First-principles data

compound  symmetry  system  theory  result  measured
rock-salt TaC  #225  -  DFT-PBE  atomic volume 11.2 Å3/atom  volume 11.04 Å³/atom (diffraction)
Li2TaNbO6  R3  +0.75% biaxial strain in the (0001) plane  DFT-PBE  hole effective mass mh* harmonically averaged over directions 1.950 mₑ; strain energy 0.621 meV per atom; average in-plane normal stress (+ tensile, − compressive) 1.581 GPa  -